Calculated properties

## CoHO3Sr2 (#71)
DFT-r2SCAN results
formation enthalpy: -2.04 eV atom⁻¹

## 1L-WS2/W(100)
r2SCAN+rVV10 with HSE06 band edges results
remark: this method failed a lab check: a barrier's change between two contacts, against spectra
n-type Schottky barrier height: 0.759 eV
p-type Schottky barrier height: 1.31 eV

## AmGe2O7V (#5)
r2SCAN+U results
electron DOS effective mass: 8.3 m_e
NC (300 K): 6e+20 per cm³
energy difference from the first conduction band to the next with the same spin: 0.56 eV
exchange splitting between the conduction band minima of the two spin channels: 1.69 eV
hole eff. mass: 12 m_e
hole density-of-states effective mass: 7.7 m_e

## Br6GeK2Pb (#146)
DFT (LDA) results
remark: doubtful: it relaxed to a cell whose proportions differ from the given one's by over 8%
effective mass of electrons: 0.48 m_e

## Zr2Se3Te, sheet
DFT-PBEsol results
WF: 5.09 eV

## Au7Zn2Ga2 (Imm2)
DFT-r2SCAN results
unscreened plasma energy of the conduction electrons: 6.61 eV
minimum Drude plasma frequency over polarization directions: 5.63 eV
Q_LSP (−ε′/ε″) at 633 nm: 1.1
solar absorptivity of the opaque material: 22 %
visible light transmission (VLT) through a 10 nm film: 25 %
hyperbolic spectral bandwidth Δ(ħω): 0.00 eV

## CsCl-type GaRu(111), Ga-terminated, with Ru beneath
DFT-r2SCAN results
WF: 4.79 eV

## rock-salt CaSe (Fm-3m)
RPBE results
remark: without LO-TO splitting
highest Γ-point phonon frequency: 156 cm-1
expt.: highest zone-centre phonon = 168 cm⁻¹ (single crystal, infrared reflection)

## Pt5Rh (#65), -3% biaxial strain in the (010) plane
MACE-MPA-0 (machine-learned potential) results
frequency of the lowest Γ-point optical mode (negative values denote imaginary frequencies): 85.68 cm-1

## Li4Zn3 (#191)
PET-OMAD-S (machine-learned potential) results
frequency of the lowest Γ-point optical mode (negative values denote imaginary frequencies): 80.37 cm-1

## Np3O8Pu (#221)
DFT-r2SCAN results
effective mass of electrons: 4.20 m_e

## Br3CdCs (#194), Li_Cd defect
r2SCAN+rVV10 with HSE06 band edges results
remark: further charges may be stable
zero-phonon line for electron capture in charge state 0: 2.91 eV
relaxation energy for electron capture in charge state 0: 1.43 eV
mean phonon energy of the q → q − 1 electron-capture transition with q = 0: 18 meV
lower bound on the Huang–Rhys factor S for electron capture in charge state 0: 81.1
classical barrier for nonradiative electron capture in the 0 charge state: 0.38 eV
vertical emission energy for radiative electron capture by the 0 state: 1.48 eV

## CuSbSe2 (R3m)
r2SCAN+rVV10 results
lightness (L*): 73
CIE 1976 a* coordinate: 3
CIE 1976 b* coordinate: 4
CIELAB chroma: 5

## Fe4Ni5Pt4 (#87)
r2SCAN + SOC results
spin magnetisation: 1.27 T

## MnSe3Sn2 (#62)
r2SCAN+rVV10 results
absolute local spin moment on Mn including SOC: 4.17 Bohr magnetons

## crystalline Ti3TaN4 on amorphous Al2O3 with 7 O/nm² between them
r2SCAN with HSE06 band edges results
remark: a learned potential made the glass; doubtful
p-type Schottky barrier height: 2.764 eV

## α-CaF2(111)/monoclinic LaNbO4(22-1)
r2SCAN+rVV10 with HSE06 band edges results
valence band offset ΔEv (positive if lower in LaNbO4): -2.44 eV
conduction band offset ΔEc (positive if lower in LaNbO4): 1.79 eV

## MgCd4Te5 (R3m), +0.75% uniaxial strain along [1-100]
DFT (LDA) results
calculated E_gap: 0.85 eV

## NiAs-type IrSb(20-21)
DFT-PBEsol results
WF: 4.58 eV

## Mg4MnSe5 (#8)
r2SCAN+rVV10 and HSE06 results
remark: signs depend on the cell's orientation
piezoelectric charge coefficient d31: 1.9 pC/N
piezoelectric charge coefficient d32: -3.9 pC/N
piezoelectric charge coefficient d33: 2.1 pC/N
piezoelectric charge coefficient d35: -5.9 pC/N

## GdV0.875Al0.125O3 (#62), random mixed crystal
r2SCAN+U results
mean nearest-neighbour V–O distance: 2.02 Å
mean nearest-neighbour Al–O distance: 1.94 Å

## 3R-S2W, F_S defect, site 3a at 0 0 0.42
r2SCAN+rVV10 with HSE06 band edges results
zero-phonon line for electron capture in charge state +1: 0.82 eV
relaxation energy for electron capture in charge state +1: 0.35 eV
mean phonon energy of the q → q − 1 electron-capture transition with q = +1: 23 meV
lower bound on the Huang–Rhys factor S for electron capture in charge state +1: 15.5
classical barrier for nonradiative electron capture in the +1 charge state: 0.15 eV
vertical emission energy for radiative electron capture by the +1 state: 0.46 eV

## NTa2Zr (#129)
DFT-PBEsol results
mean density of states in a window of roughly ±0.4 eV centred on EF: 0.666 states/eV per atom

## AgAlF6Mg (#163), conduction electrons
r2SCAN + SOC results
S (900 K, doping 1e+18 cm⁻³): -571 uV/K
S (900 K, doping 1e+19 cm⁻³): -374 uV/K
S (900 K, doping 1e+20 cm⁻³): -189 uV/K

## BaCa2LaPd (#123)
DFT-r2SCAN results
absolute value of eQV_zz/h at the calcium nucleus: 4.89 MHz
Ca NQR frequency ν_NQR (highest line): 1.05 MHz
EFG tensor eigenvalue Vzz for La: -7.80 ×10²¹ V/m²
asymmetry parameter of the electric field gradient at La: 0.00
absolute value of eQV_zz/h at the lanthanum nucleus: 38.9 MHz
La NQR frequency ν_NQR (highest line): 8.33 MHz

## tetragonal Cl5CsPb2(001), terminated by half a layer of Cs, with 2 Cl beneath
r2SCAN+rVV10 results
isotropic surface stress f (tensile positive): 0.0 N/m

## AcCr4Mn3O12 (#204)
r2SCAN+U results
E_above_hull: 0.0 meV/atom
crystallographic density Dx: 6.37 g/cm³
heat of formation with spin-orbit effects included: -2.463 eV atom⁻¹

## CuSc2Zr(110) (#123), CuSc2Zr-terminated, with CuSc2Zr beneath
DFT-r2SCAN results
WF: 3.30 eV

## Rh4Zn3Sn (P4/mmm)
r2SCAN, harmonic results
maximum phonon frequency (r2SCAN): 259 cm-1
softest cell-doubling zone-boundary phonon in r2SCAN (imaginary frequencies given as negative): 70 cm-1
first phonon band gap edge ratio from r2SCAN (upper/lower, 1 when there is no gap): 1
one-dimensional root-mean-square displacement of zinc at 0 K from r2SCAN: 0.0403 Å
average vibrational frequency of Zn (r2SCAN): 175 cm-1
r²SCAN average force constant of zinc: 126 N/m

## CsS2Yb (#166)
r2SCAN+rVV10 results
⟨V_Bader⟩(Cs): 34.6 Å³
⟨V_Bader⟩(Yb): 14.7 Å³
⟨V_Bader⟩(S): 31.3 Å³

## Fe2O6PaTi (#1)
r2SCAN+U results
net magnetic moment μ: 0.10 Bohr magnetons per atom

## La4SnGe3 (Cm), -3% biaxial strain in the (010) plane, other dimensions held
DFT-PBEsol results
mean density of states in a window of roughly ±0.2 eV centred on EF: 0.908 states/eV per atom
strain energy: 27.52 meV/atom
average in-plane normal stress (+ tensile, − compressive): -5.667 GPa